We ran r2SCAN+U+rVV10 on Rb3Mn2InCl9 (P-3m1) and found that its ΔE_hull is 53 meV per atom, its electronic density of states at the Fermi level N(EF) is 0.13 per eV per atom, its unenhanced Sommerfeld coefficient γ is 4.5 mJ/(mol K²) and its crystal density is 3.28 g cm⁻³. When InCu3Sr2Ge4 (P-4m2) is calculated with DFT (r2SCAN), the ΔE_hull is 34 meV per atom, the E_coh per atom is 3.69 eV per atom, the electronic density of states at the Fermi level N(EF) is 0.30 per eV per atom, the unenhanced Sommerfeld coefficient γ is 7.1 mJ/(mol K²) and the crystal density is 6.48 g cm⁻³. We ran r2SCAN, harmonic on boron phosphide (BP) (P63mc) and found that its band-edge frequency ratio f_upper/f_lower of the first phononic bandgap calculated with r2SCAN (1 if no gap exists) is 1.26, its zero-point energy EZP from r2SCAN phonons is 102.4 meV per atom and its vib. entropy (298 K, r2SCAN) is 19.2 J/(mol K). Measurements on BP (zincblende, F-43m) find a standard entropy of 26.8 J/(mol K) (298.15 K). When Ni6YGe4 (P-6m2) is calculated with DFT (r2SCAN), the ΔE_hull is 7 meV per atom, the E_coh per atom is 4.79 eV per atom, the electronic density of states at the Fermi level N(EF) is 0.57 per eV per atom, the unenhanced Sommerfeld coefficient γ is 14.7 mJ/(mol K²) and the crystal density is 8.21 g cm⁻³. We ran DFT (r2SCAN) on PdCuSr2O4 (P4/mmm) and found that its ΔE_hull is 39 meV per atom, its E_coh per atom is 4.75 eV per atom, its electronic density of states at the Fermi level N(EF) is 0.06 per eV per atom, its unenhanced Sommerfeld coefficient γ is 1.20 mJ/(mol K²) and its crystal density is 6.24 g cm⁻³. When amorphous Ga2O3–SnO2–ZnO (24.2 mol% Ga2O3, 48.4 mol% SnO2, 27.3 mol% ZnO) is calculated with r2SCAN+rVV10 (remark: a learned potential made the glass), the phonon entropy at 300 K is 2.41 k_B per atom and the energy of zero-point motion is 67.8 meV per atom. We ran PBEsol+DMFT on Co10SiGe (Imm2) and found that its linear specific heat coefficient γ is 130.3 mJ/(mol K²). We ran DFT (r2SCAN) on MgRh2Ga5 (Immm) and found that its ΔE_hull is 97 meV per atom, its E_coh per atom is 3.76 eV per atom, its electronic density of states at the Fermi level N(EF) is 0.33 per eV per atom, its unenhanced Sommerfeld coefficient γ is 6.24 mJ/(mol K²) and its crystal density is 7.57 g cm⁻³. We ran r2SCAN+U+rVV10 on Co2BaKBr8 (P-1) and found that its ΔE_hull is 90 meV per atom, its electronic density of states at the Fermi level N(EF) is 0.015 per eV per atom, its unenhanced Sommerfeld coefficient γ is 0.5 mJ/(mol K²) and its crystal density is 4.08 g cm⁻³. We ran DFT (r2SCAN) on Al4Rh5Mg (P4/mmm) and found that its ΔE_hull is 13 meV per atom, its E_coh per atom is 5.41 eV per atom, its electronic density of states at the Fermi level N(EF) is 0.15 per eV per atom, its unenhanced Sommerfeld coefficient γ is 3.6 mJ/(mol K²) and its crystal density is 7.97 g cm⁻³. We ran DFT (r2SCAN) on OsCuBaO5 (C2/c) and found that its ΔE_hull is 42 meV per atom, its E_coh per atom is 5.12 eV per atom, its electronic density of states at the Fermi level N(EF) is 0.38 per eV per atom, its unenhanced Sommerfeld coefficient γ is 7.04 mJ/(mol K²), its crystal density is 7.16 g cm⁻³ and its formation energy per atom including spin-orbit coupling is -1.591 eV per atom. We ran DFT (r2SCAN) on ZnBe6Rh5 (Immm) and found that its ΔE_hull is 0.0 meV per atom, its E_coh per atom is 4.94 eV per atom, its electronic density of states at the Fermi level N(EF) is 0.23 per eV per atom, its unenhanced Sommerfeld coefficient γ is 6.5 mJ/(mol K²) and its crystal density is 8.31 g cm⁻³. We ran DFT-PBEsol on MoNb (Cmmm) and found that its lowest ω_opt(Γ) (< 0 if imaginary) is 196.2 1/cm, its isotropically averaged linear thermal expansion coefficient (TEC) at 300 K is 5.667 ppm/K, its Grüneisen coefficient at a temperature of 300 K is 1.636, its heat capacity Cp at 300 K is 47.68 J/(mol K) and its entropy at 298.15 K is 58.54 J/(mol K). We ran PBEsol+DMFT on Al2Co3Ni (P4/mmm) and found that its linear specific heat coefficient γ is 43.908 mJ/(mol K²). When Au11PtLa (C2/m) is calculated with DFT (r2SCAN), the ΔE_hull is 32 meV per atom, the E_coh per atom is 3.90 eV per atom, the electronic density of states at the Fermi level N(EF) is 0.28 per eV per atom, the unenhanced Sommerfeld coefficient γ is 8.7 mJ/(mol K²), the crystal density is 16.68 g cm⁻³ and the formation energy per atom including spin-orbit coupling is -0.261 eV per atom. We ran DFT (r2SCAN) on MgSO4 (Pmn21) and found that its lowest ω_opt(Γ) (< 0 if imaginary) is 171.1 1/cm, its isotropically averaged linear thermal expansion coefficient (TEC) at 300 K is 10.55 ppm/K, its Grüneisen coefficient at a temperature of 300 K is 1.099, its heat capacity Cp at 300 K is 95.82 J/(mol K) and its entropy at 298.15 K is 86.64 J/(mol K). In experiments on MgSO4 (Cmcm), the linear thermal expansion coefficient is 12.5 10⁻⁶/K (300 K, neutron powder diffraction). In experiments on MgSO4 (orthorhombic), the standard entropy is 91.6 J/(mol K) (298 K). In experiments on MgSO4 (phase not stated), the heat capacity is 96.2 J/(mol K) (298 K). We ran PBEsol+DMFT on MgTa3Fe8 (R3m) and found that its linear specific heat coefficient γ is 118.44 mJ/(mol K²). When CaAl9ZrO18B (P63/m) is calculated with DFT (r2SCAN), the constant-volume heat capacity at 50 K is 21 J/(mol K), the constant-volume heat capacity at 100 K is 108 J/(mol K), the constant-volume heat capacity at 200 K is 330 J/(mol K), the constant-volume heat capacity at 298 K is 480 J/(mol K), the constant-volume heat capacity at 600 K is 657 J/(mol K) and the constant-volume heat capacity at 1000 K is 711 J/(mol K). We ran DFT (r2SCAN) on Pd2TiSr (P4/mmm) and found that its ΔE_hull is 100 meV per atom, its E_coh per atom is 4.15 eV per atom, its electronic density of states at the Fermi level N(EF) is 0.72 per eV per atom, its unenhanced Sommerfeld coefficient γ is 6.76 mJ/(mol K²) and its crystal density is 7.22 g cm⁻³. When GdCo3B2 (P6/mmm) is calculated with DFT (r2SCAN), the ΔE_hull is 36 meV per atom, the E_coh per atom is 5.47 eV per atom, the electronic density of states at the Fermi level N(EF) is 0.34 per eV per atom, the unenhanced Sommerfeld coefficient γ is 4.86 mJ/(mol K²) and the crystal density is 9.06 g cm⁻³. We ran r2SCAN+rVV10 on Cs2GeS4 (C2/m) and found that its phonon entropy Sph(50 K) is 52.5 J/(mol K), its phonon entropy Sph(100 K) is 117.6 J/(mol K), its phonon entropy Sph(200 K) is 208.6 J/(mol K), its phonon entropy Sph(298 K) is 270.9 J/(mol K), its phonon entropy Sph(600 K) is 387.1 J/(mol K) and its phonon entropy Sph(1000 K) is 474.6 J/(mol K). When RuW (Pm-3m) is calculated with PBEsol+DMFT, the linear specific heat coefficient γ is 15.384 mJ/(mol K²). When zinc cyanamide (ZnCN2) (I-42d) is calculated with first-order quasi-harmonic phonons in HSE06 (with r2SCAN's k-mesh correction), the αL (directional avg., 300 K, HSE06) is 1.5 ppm/K, the HSE06 mean CLTE, 300 K to 1000 K is 2.6 ppm/K, the HSE06 Grüneisen parameter γ at 300 K is 0.13, the HSE06 thermal pressure coefficient at 300 K is 0.27 MPa/K, the Reuss bulk modulus BR at 300 K (HSE06) is 59.6 GPa and the HSE06 isobaric heat capacity at 300 K is 65.6 J/(mol K). We ran DFT (r2SCAN) on Ga3CuAs2Se2 (P-4m2) and found that its phonon entropy Sph(50 K) is 32.0 J/(mol K), its phonon entropy Sph(100 K) is 96.0 J/(mol K), its phonon entropy Sph(200 K) is 201.6 J/(mol K), its phonon entropy Sph(298 K) is 273.6 J/(mol K), its phonon entropy Sph(600 K) is 408.8 J/(mol K) and its phonon entropy Sph(1000 K) is 509.6 J/(mol K).